Simulation summary

We ran LDA on NiIr3 (space group P4/mmm) and found that its compression modulus is 360 GPa.
We ran optB88-vdW on D022 NbAl3 (space group No. 139) and found that its density of states N(E) averaged over approximately EF ± 0.2 eV is 0.129 states/eV per atom.
When alpha-Ga2O3 (space group No. 167) is calculated with HSE, the calculated min. direct gap is 4.88 eV. As measured, it has a smallest direct gap of 5.3 eV (α (corundum)).
We ran r²SCAN on RbBiF6 (space group No. 225) and found that its theoretical density is 3.08 g cm⁻³, its decomposition energy ΔEd (compound minus competing phases) is 34 meV/atom and its cohesive energy is 3.40 eV atom⁻¹.
When Ge2Se3 (space group No. 4) is calculated with r²SCAN+rVV10, the theoretical density is 4.28 g cm⁻³ and the cohesive energy is 3.43 eV atom⁻¹.
We ran r²SCAN on CsTlCu2Se2 (space group No. 99) and found that its theoretical density is 6.72 g cm⁻³, its decomposition energy ΔEd (compound minus competing phases) is 61 meV/atom and its cohesive energy is 3.14 eV atom⁻¹.
We ran r²SCAN on InAlSiO4 (space group No. 33) and found that its total magnetic moment per atom is 0.00 Bohr magnetons per atom.
We ran r²SCAN on K3InBr3Cl (space group No. 221) and found that its total magnetic moment per atom is 0.00 Bohr magnetons per atom.
When FeO (space group No. 119) is calculated with r²SCAN+U, the theoretical density is 4.98 g cm⁻³ and the decomposition energy ΔEd (compound minus competing phases) is 69 meV/atom. Measurements on FeO (Fm-3m) find a density of 5.8 g/cm³ (293 K).
When ordered Mg0.5Zn0.5O (space group No. 115) is calculated with r²SCAN, the volume is 11.8 Å3/atom.
When B2 MgLa (space group No. 221) (+2% [001] uniaxial strain) is calculated with GGA-PBEsol, the density of states N(E) averaged over approximately EF ± 0.2 eV is 0.996 states/eV per atom, the mean magnitude of the group velocity on the Fermi surface is 3.692 10⁵ m/s, the directionally averaged bare plasma frequency is 3.805 eV, the intraband plasma frequency ωp (E ∥ ab) is 3.772 eV, the intraband plasma energy for polarisation parallel to the c axis is 3.872 eV and the orientationally averaged ρλ figure of merit is 14.30 10⁻¹⁶ Ω m².
We ran LAK on LiMgP (space group Fddd) and found that its theoretical density is 1.90 g cm⁻³.
When Y4GaSb (space group No. 107) is calculated with r²SCAN, the volume is 27.7 Å3/atom.
When Si: the Si(001) surface with 4 O and 1 H added, structure 0ab380 is calculated with PBEsol, the energy change from the start is 1.17 eV.
When Ti3O3N2 (space group No. 63) is calculated with r²SCANh, the calculated min. direct gap is 2.70 eV and the theoretical density is 4.02 g cm⁻³.
We ran r²SCAN+U fit to orders on Cs3NiO2(SeO3) (space group No. 2) (transition: Curie) and found that its Weiss temperature θ from a fit to spin-configuration energies is -21 K and its magnon bandwidth W from a fit to the energies of magnetic configurations is 10 meV.
We ran HSE on InZrCl4F (space group C2/m) and found that its calculated min. direct gap is 3.72 eV.
When LiZnN (space group F-43m) (at 5 GPa) is calculated with GGA-PBEsol, the wavenumber of the lowest-lying optical phonon at the Brillouin zone centre (negative if imaginary) is 366.0 cm-1, the average lattice thermal conductivity at 300 K is 18.94 W m-1 K-1 and the average κL at 300 K (isotopically pure) is 23.55 W m-1 K-1.
We ran EAM (force field) on Ti2WAl9 (space group No. 123) and found that its wavenumber of the lowest-lying optical phonon at the Brillouin zone centre (negative if imaginary) is 68.89 cm-1.
When OsCuAl3 (space group No. 156) is calculated with r²SCAN, the theoretical density is 7.24 g cm⁻³, the decomposition energy ΔEd (compound minus competing phases) is 105 meV/atom, the cohesive energy is 4.93 eV atom⁻¹ and the electronic DOS g(EF) is 0.42 per eV per atom.
We ran r²SCAN+U on Y2CuFeO6 (space group P21/c) and found that its theoretical density is 5.93 g cm⁻³ and its decomposition energy ΔEd (compound minus competing phases) is 8 meV/atom.
We ran r²SCAN+rVV10 on CsCdP (space group P63/mmc) and found that its theoretical density is 4.78 g cm⁻³ and its cohesive energy is 2.35 eV atom⁻¹.
We ran r²SCAN+U on Li4FeCr3O8 (space group No. 115) and found that its total magnetic moment per atom is 0.00 Bohr magnetons per atom.
When tetragonal double perovskite Ba2YTaO6 is calculated with HSE, the calculated min. direct gap is 5.08 eV. When Ba2YTaO6 (Fm-3m) is measured, the band gap is 4.6 eV (powder, diffuse reflectance).